Computed values

When 2H-WS2 in P63/mmc is calculated with rev-vdW-DF2, the atomic volume is 18 Å³ per atom. As measured, it has a volume of 17.68 Å³/atom (diffraction).
We ran r2SCAN on CsRaSiO3(OH) in P21 and found that its electron effective mass is 0.42 m_e.
We ran r2SCAN on KCu4S3 in P4/mmm and found that its unscreened free-electron (Drude) plasma energy is 2.19 eV, its lowest unscreened intraband plasma energy over electric-field directions is 1.14 eV, its lowest plasmon frequency is 1.02 eV, its transparency bandwidth above the plasmon resonance is 0.24 eV, its total solar absorptance of an opaque surface is 76 % and its luminous transmittance of a 10 nm thick film is 75 %.
When Ti2Mo4In3C3 in C2/c is calculated with r2SCAN, the DOS(EF) is 0.47 per eV per atom.
When Bi4Cu3V2O14 in P-1 is calculated with r2SCAN, the total magnetic moment per atom is 0.0 μ_B/atom.
We ran r2SCAN on ScMgHf in P4/nmm and found that its DOS(EF) is 0.71 per eV per atom.
We ran r2SCAN on LaFe4Sb12 in Im-3 and found that its spin moment of iron is 1.13 Bohr magnetons.
We ran r2SCAN on ScAlN2 in Pmc21 and found that its elastic modulus c44 is 115 GPa, its elastic modulus c55 is 96.4 GPa and its elastic modulus c66 is 27.9 GPa.
When BaMg2O3 in Immm (biaxial ε∥ = -0.75%, (010) plane) is calculated with PBEsol, the atomic volume is 13 Å³ per atom.
We ran PBEsol on TaSi in Pnma and found that its atomic volume is 15 Å³ per atom.
When HoIr2 in Fd-3m is calculated with rev-vdW-DF2, the ΔEf is -0.8 eV atom⁻¹.
We ran r2SCAN on Ag2BiMnS4 in Pmn2_1 and found that its calculated band-gap energy (incl. SOC) is 0.00 eV.
When Zr3CoSi3 in C2/m is calculated with PBEsol, the ΔEf is -1.0 eV atom⁻¹.
We ran r²SCAN+D3 on cotunnite-type CaH2 and found that its calculated electronic band gap is 3.5 eV.
We ran r2SCAN on Co4MnSe8 in F-43m (temperature: 300 K) and found that its third-order force as a percentage of the second-order force for classical thermal displacements is 18, its 100 × τ_4ph⁻¹/τ_total⁻¹ for heat-carrying modes is 5 and its coherences' conductivity κC as a percentage of total lattice thermal conductivity is 1.
We ran r2SCAN on the (010) face of La2Ni2Zn3Al in Cm (La2Ni2Zn3Al-terminated, with La2Ni2Zn3Al beneath) and found that its surface energy γ is 1.4 J m-2.